First-principles data

Within PET-OMat-S (machine-learned potential), Zr4Si2CN (P-3m1) is found to have an atomic volume of 15.9 A^3/atom.
Within PBEsol, ordered Sc0.5Ga0.25Al0.25N (P4/mmm, no. 123) (at p = 1.5 GPa) is found to have an atomic volume of 10.1 A^3/atom.
CaSO4 (Cmcm, no. 63) was studied in r2SCAN, where its atomic volume equals 13.8 A^3/atom. Measurements on it find a volume of 12.63 Å³/atom (diffraction).
Within r2SCAN, the Fe-Ni compound Fe4Ni5 (Immm, no. 71) is found to have an atomic volume of 11.2 A^3/atom.
the Zn-Ga compound Zn7Ga (I4/mmm, no. 139) was studied in r2SCAN, where its atomic volume equals 14.7 A^3/atom.
Within r2SCAN, K2TlVSe4 (I-42m) (-1% uniaxial strain along [001]) is found to have an atomic volume of 30.4 A^3/atom.
Within r2SCAN, LuFe2 (P63/mmc) is found to have an atomic volume of 15.8 A^3/atom.
orthorhombic perovskite TiBaO3 was studied in PET-OMat-S (machine-learned potential), where its atomic volume equals 13.6 A^3/atom. As measured, TiBaO3 (Amm2) has a volume of 12.87 Å³/atom (diffraction).